DFT results

Crystal; Symmetry; Theory; Result; experiment
Sr₂ScTaO₆; No. 12; hybrid DFT (HSE06); "calculated Eg^dir 5.11 eV; density ρ 6.32 g/cm^3; decomposition energy (negative if stable) -66 meV atom⁻¹"; -
Ra₂AcTaO₆; No. 148; hybrid DFT (HSE06); "calculated Eg^dir 5.25 eV; density ρ 9.21 g/cm^3; decomposition energy (negative if stable) -3 meV atom⁻¹"; -
Rb₂CdSnTe₄; No. 121; hybrid DFT (HSE06); calculated Eg^dir 1.83 eV; -
CsInI2; P4/nmm; hybrid DFT (HSE06); "calculated Eg^dir 2.14 eV; density ρ 3.54 g/cm^3; decomposition energy (negative if stable) 104 meV atom⁻¹"; -
Ba3BeSe4; I-43m; hybrid DFT (HSE06); calculated Eg^dir 2.81 eV; -
SnICl; No. 129; hybrid DFT (HSE06); calculated Eg^dir 2.93 eV; -
Sr₂InNbO₆; No. 225; r2SCANh; "calculated Eg^dir 5.09 eV; density ρ 5.87 g/cm^3; decomposition energy (negative if stable) 37 meV atom⁻¹"; -
Na₃GeS₃; No. 148; hybrid DFT (HSE06); calculated Eg^dir 3.33 eV; -
La₂MnVO₆; No. 12; r2SCAN+rVV10; calculated Eg^dir 0.21 eV; -
TlRaLaF₆; No. 107; hybrid DFT (HSE06); calculated Eg^dir 5.53 eV; -
ScGeO₂N; No. 12; hybrid DFT (HSE06); "calculated Eg^dir 3.43 eV; density ρ 4.57 g/cm^3"; -
ZrI3; P-62m; hybrid DFT (HSE06); "calculated Eg^dir 1.14 eV; density ρ 4.23 g/cm^3"; ZrI3 (hexagonal, P63/mcm): density = 5.18 g/cm³
Rb₄ZnSbCl₃; No. 31; hybrid DFT (HSE06); "calculated Eg^dir 1.16 eV; calculated SOC-corrected band gap 1.12 eV; density ρ 3.18 g/cm^3; decomposition energy (negative if stable) 36 meV atom⁻¹"; -
CsRbAu₂H₄; No. 166; hybrid DFT (HSE06); calculated Eg^dir 4.27 eV; -
NaVWO₆; No. 1; DFT (LDA); calculated Eg^dir 1.54 eV; -
Cu3PS4; I-42m; DFT (r2SCAN); calculated Eg^dir 1.37 eV; -
CsTaF₆ (caesium hexafluorotantalate); No. 148; hybrid DFT (HSE06); "calculated Eg^dir 8.74 eV; density ρ 4.41 g/cm^3"; -
BeGeN₂; No. 115; hybrid DFT (HSE06); "calculated Eg^dir 4.34 eV; density ρ 4.98 g/cm^3; decomposition energy (negative if stable) 8 meV atom⁻¹"; BeGeN2 (Pmc21): band gap = 4.9 eV (powder, diffuse reflectance)
BaSb₂O₄; No. 15; hybrid DFT (HSE06); calculated Eg^dir 2.65 eV; -
Ac₂S₃ (actinium sesquisulfide); No. 164; hybrid DFT (HSE06); calculated Eg^dir 3.60 eV; -
Na₃Fe₂O₆; No. 1; DFT (r2SCAN); calculated Eg^dir 0.73 eV; -
tolovkite (IrSbS); P213; hybrid DFT (HSE06); calculated Eg^dir 2.32 eV; -
Hf₃N₃SeCl; No. 166; hybrid DFT (HSE06); calculated Eg^dir 3.02 eV; -
GaTeCl; No. 58; hybrid DFT (HSE06); calculated Eg^dir 2.97 eV; -